First-principles data

LaPt6B2 (P6/mmm) by r2SCAN → ΔHf -0.76 eV/atom
Cs2KRhF6 (Fm-3m) by PET-MAD-S 1.6 (machine-learned potential) → ΔHf -2.69 eV/atom
Y6NS5 (C2/m) by r2SCAN → ΔHf -2.18 eV/atom
CaFI (P4/nmm) by LDA → ΔHf -3.13 eV/atom
LiCdN (R3m) by r2SCAN → ΔHf -0.25 eV/atom
Hf2Pb (I4/mmm) by RPA@r2SCAN → ΔHf -0.12 eV/atom
Al2SeO6 (P42/mnm) by HSE06 → ΔHf -1.95 eV/atom
B2 RhGa by PBE+D3 → ΔHf -0.72 eV/atom [expt.: formation enthalpy -146 kJ/mol (by direct synthesis calorimetry)]
Sn2SiTe3S (Cm) by r2SCAN → ΔHf -0.22 eV/atom
Li2HgPb5 (Cmcm) by r2SCAN → ΔHf -0.14 eV/atom
RbZnP (P-6m2) by LDA → ΔHf -0.46 eV/atom
Au5CoCu4Bi2 (Cm) by LDA (remark: not the ground state; doubtful: it includes the strain energy of another functional's geometry) → ΔHf 0.18 eV/atom
YLuGa2Te6 (Cm) by vdW-DF-cx (remark: doubtful: it includes the strain energy of another functional's geometry) → ΔHf -0.78 eV/atom
Ce4C4Br3 (P-1) by r2SCAN → ΔHf -1.16 eV/atom
L12 TaRh3 (Pm-3m) by vdW-DF2 → ΔHf -0.56 eV/atom
ordered Sn0.2Ge0.8 (R3m) by PET-OMat-S (machine-learned potential) → ΔHf 0.04 eV/atom
CaHg2Se2S (Cmc21) by r2SCAN+rVV10 → ΔHf -0.85 eV/atom
RbLaO2 (P63/mmc) by r2SCAN → ΔHf -2.83 eV/atom
KIrS2 (R3m) by RPA@r2SCAN → ΔHf -0.90 eV/atom
TlMn2OsO8 (Cmmm) by r2SCAN+U → ΔHf -1.39 eV/atom
Al3BN4 (P-43m) by RPA@r2SCAN → ΔHf -1.28 eV/atom
SrMgSi2 (Pnma) by r2SCAN → ΔHf -0.38 eV/atom
Li3Ag2HgAt6 (P31m) by PET-MAD-S 1.6 (machine-learned potential) → ΔHf -0.72 eV/atom
CuFeBr2Cl2 (C2) by r2SCAN+U+rVV10 → ΔHf -0.73 eV/atom